crystal & symmetry & system & measured & functional & average volume per atom [A^3/atom] \\
\hline
BiFeO6Sr2 & Fm-3m & - & - & r2SCAN+U & 13.3 \\
Hf2NbSb & P4/mmm & - & - & MS-B86bl & 20.4 \\
BeCd3S2Se2 & R3m & - & - & PET-OMAD-S (machine-learned potential) & 23.6 \\
Mo2O3 & R-3c & - & - & r2SCAN+SOC & 10.5 \\
F6LiRb2Sc & Fm-3m & - & - & r²SCAN & 14.3 \\
CuNb2Pt & I4/mmm & - & - & DFT-LDA & 15.0 \\
Co2CuGeSn & Pmma & - & - & r²SCAN & 13.9 \\
BY5 & P21/c & - & - & r²SCAN & 28.7 \\
AgAl5Cu2 & Cm & - & - & PET-OMat-S (machine-learned potential) & 15.1 \\
delta′-O3SiSr & - & - & O3SiSr (C2/c): volume = 14.92 Å³/atom (293 K, diffraction) & r²SCAN & 13.7 \\
Nb2O6Sr & C2/m & - & Nb2O6Sr (P21/c): volume = 13.18 Å³/atom (diffraction) & r2SCAN+D3(BJ)-ATM & 14.6 \\
GePbSi4 & P3m1 & - & - & PET-OMAD-S (machine-learned potential) & 23.2 \\
Co2Ge & Fmmm & - & - & r²SCAN & 12.2 \\
AlGaN5Sc3 & R3m & -3% uniaxial deformation along [0001] & - & GGA-PBEsol & 12.7 \\
AlCuNiTa & F-43m & - & - & r²SCAN & 13.4 \\
BaGe2LaZn2 & P-3m1 & - & - & AM05 & 24.4 \\
Br3CaK & Cmcm & - & - & GGA-PBEsol & 31.4 \\
Al3Si2Y3Zn & P-62m & - & - & DFT-LDA & 18.6 \\
CsMg2Sb2Tl & P-3m1 & - & - & MACE-MPA-0 (machine-learned potential) & 34.8 \\
K6OSe2 & P-3m1 & - & - & r2SCAN+rVV10 & 27.9 \\
K2O4U & I4/mmm & - & volume = 17.62 Å³/atom (diffraction) & MACE-MPA-0 (machine-learned potential) & 18.4 \\
MgO3Zn2 & I-4m2 & +2% equibiaxial strain in (001) & - & r²SCAN & 11.9 \\
CoCrSiV & F-43m & - & - & r²SCAN & 11.2 \\
InGa2As2P & Cm & - & - & GFN1-xTB (tight binding) & 24.0 \\
Bi4LiS7 & P1 & - & - & r2SCAN+rVV10 & 24.7 \\
FO3Rb7 & Cmcm & - & - & r²SCAN & 26.9 \\
Cr2VMoO6 & R3 & - & - & r2SCAN+U & 10.4 \\
CuIn2GeO6 & P1 & - & - & r2SCAN+U & 11.1 \\
Hf3MgN4 & Pm-3m & - & - & r²SCAN & 11.3 \\
CrGeZr & P-62m & - & - & r²SCAN & 16.9 \\
CaMg5Sr6 & Cmmm & - & - & r²SCAN & 38.9 \\
SrAlSi & P4/nmm & - & - & N12 & 22.4 \\